Calculated properties

Compound & Space group & Case & Theory & Remark & Result & observed \\
\hline
cubic EuAcPd4 & F-43m & - & r²SCAN & - & interband ε2 (3 eV) 15; interband ε2 (5 eV) 7.0 & - \\
C17H22B10 & P-1 & at 1 GPa & LDA & - & theoretical smallest direct gap 1.917 eV & - \\
hexagonal Nd(CN2)F & P-6m2 & - & r2SCANh & 4f levels left out & theoretical band gap 3.6 eV & - \\
tetragonal NaAlSe2 & I4/mcm & - & r²SCAN & - & mean Bader charge (Na) 0.87 e; mean Bader charge (Al) 2.23 e; mean Bader charge (Se) -1.55 e & - \\
CaCo3SnGe & P-6m2 & - & r²SCAN & - & lowest optical phonon at the zone centre (negative if imaginary) 39.24 cm⁻¹ & - \\
orthorhombic Cs2HgSe2 & Pbam & holes in the valence band & r2SCAN + SOC & - & highest power factor over relaxation time (300 K) 10 ×10¹⁰ W/(m K² s); highest power factor over relaxation time (600 K) 19 ×10¹⁰ W/(m K² s); highest power factor over relaxation time (900 K) 23 ×10¹⁰ W/(m K² s) & - \\
tetragonal Pt5SiBi & P4/mmm & - & HSE12s & doubtful: the average over energy may be far from the value at the Fermi level itself, and can even change the other way & density of states within about 0.4 eV of the Fermi level 0.363 states/eV per atom & - \\
tetragonal Sr2CoSnO6 & P4/mmm & - & r2SCAN+U & - & electrons per atom (filled shells, Co 3d) 6.7; band centre from the Fermi level (filled shells, Co 3d) -5.31 eV; electrons per atom (filled shells, Sn 5s) 0.5; band centre from the Fermi level (filled shells, Sn 5s) -7.76 eV; electrons per atom (filled shells, Sn 5p) 0.9; band centre from the Fermi level (filled shells, Sn 5p) -4.95 eV & - \\
tetragonal BaMg4In8 & I4/mmm & - & r²SCAN & metallic, and in good metals electrons carry most of the heat & electronic thermal conductivity by Wiedemann Franz at 300 K 38 W/(m K); bulk over shear modulus 2.53; longitudinal sound speed 3.31 km/s; transverse sound speed 1.68 km/s; mean sound speed 1.89 km/s; Debye temperature 190 K; minimum lattice thermal conductivity 0.43 W/(m K) & - \\
MnCr6Al5 & Cmmm & - & PBEsol & doubtful & volume 13 Å³ per atom & - \\
monoclinic Sc8RhZn2 & C2/m & - & r²SCAN & - & magnetic moment 0.1 μB per atom & - \\
tetragonal Mg30ZnNbO32 & P4/mmm & - & r²SCAN & - & magnetic moment 0.0 μB per atom & - \\
2H-tungsten(IV) selenide & - & strained +1.12% in shear between [1-100] and [11-20] & r2SCAN+rVV10 & - & onset of strong absorption (10 per μm) 1.813 eV; reflectance at 589 nm 38.53 %; refractive index at 589 nm 4.220; extinction coefficient at 589 nm 0.462; refractive index at 193 nm 1.818; extinction coefficient at 193 nm 2.397 & unstrained WSe2 (P63/mmc): refractive index = 4.5 \\
tetragonal Ta5Te2 & I4/mmm & - & r2SCAN+rVV10 & - & states at Fermi level with spin-orbit coupling 0.59 per eV per atom & - \\
In2Se3-tet/MgPSe3 heterobilayer & - & - & r2SCAN+rVV10 with HSE06 band edges & - & electron barrier from the lower sheet into the upper -0.433 eV & - \\
CsCmTe2 & P63/mmc & - & r2SCAN+rVV10 shifted to the HSE06 gap & - & refractive index at long wavelengths 2.53; electronic permittivity 6.38; refractive index at 589 nm 2.92; birefringence at long wavelengths 0.152; birefringence at 589 nm 0.434; onset of direct absorption at 1 per μm 2.15 eV & - \\
GdRh4B4 & P42/nmc & (103) surface & r²SCAN & - & work function 4.4 eV & - \\
trigonal InGa2AlSb4 & P3m1 & - & r²SCAN & - & volume 31 Å³ per atom & - \\
tetragonal RbPt4Ge4 & I4/m & - & r²SCAN & - & volume 20 Å³ per atom & - \\
orthorhombic Ca5In6 & Immm & - & r²SCAN & - & states at the Fermi level 0.42 per eV per atom & - \\
monoclinic Cs2KNa2ReO6 & C2/m & - & r²SCAN & - & r2SCAN gap without the coupling 2.62 eV & - \\
Cd(10-10)/monolayer PbI2 & - & - & r2SCAN+rVV10 with HSE06 band edges & this method failed a lab check: a barrier's change between two contacts, against spectra & hole barrier 2.768 eV & - \\
ZnAs & Imm2 & - & r²SCAN & - & reflectance (450 nm) 33 %; reflectance (550 nm) 49 %; reflectance (633 nm) 50 %; reflectance (650 nm) 50 % & - \\
orthorhombic mercury amide chloride & Pmma & - & r2SCAN+rVV10 & - & gap slope with pressure 27.3 meV/GPa; theoretical gap slope with log volume -1.01 eV; theoretical least direct gap slope with log volume -1.66 eV; hydrostatic bulk modulus 37.2 GPa & - \\
hexagonal ScAuO2 & P6_3/mmc & - & optB88-vdW & - & volume 14 Å³ per atom & - \\
tetragonal LiRuSn4 & I4/mcm & - & r²SCAN & - & superconducting temperature at other mu star (0.10) 1.2 K; superconducting temperature at other mu star (0.16) 0.27 K & - \\
orthorhombic platinum monogermanide & - & -1.5% equibiaxial strain in (100) & PBEsol & - & lowest optical phonon at the zone centre (negative if imaginary) 50.95 cm⁻¹ & - \\
ScMgIn2 & P4/mmm & - & r²SCAN & - & mean Bader charge (Sc) 1.33 e; mean Bader charge (Mg) 1.42 e; mean Bader charge (In) -1.37 e & - \\
NiPd4AlP & P4/mmm & - & r²SCAN & - & absorption of a small sphere in water (400 to 700 nm) 17 μm²/μm³; absorption of a small sphere in water (700 to 1350 nm) 2.5 μm²/μm³ & - \\
tetragonal WNi3In2 & P4/mmm & - & LDA & - & lowest optical phonon at the zone centre (negative if imaginary) 81.89 cm⁻¹ & - \\
tetragonal Na2PdH4 & I4/mmm & holes in the valence band & r2SCAN + SOC & - & Seebeck coefficient at 900 K (doping 1e+18 per cm³) 796 μV/K; Seebeck coefficient at 900 K (doping 1e+19 per cm³) 597 μV/K; Seebeck coefficient at 900 K (doping 1e+20 per cm³) 399 μV/K; Seebeck coefficient at 900 K (doping 1e+21 per cm³) 204 μV/K & - \\
chalcopyrite zinc germanium diarsenide & I-42d & - & PBEsol & - & volume 22 Å³ per atom & volume = 22.40 Å³/atom (diffraction) \\